cubic AlAs / GGA-PBE / atomic volume 23.5 Å³ per atom; vs experimental value: volume 22.67 Å³/atom (diffraction)
LiBiSeTe (100) surface (No. 31), slab thickness = 6.7 Å / optB88-vdW / calculated E_gap 0.57 eV
ordered MgS0.5Se0.5 (No. 115) / PET-OMat-S (machine-learned potential) / atomic volume 25.0 Å³ per atom
Sn2Sb2Te2Se3 (No. 164) / r²SCAN+rVV10 / magnetization M 0.00 μB per atom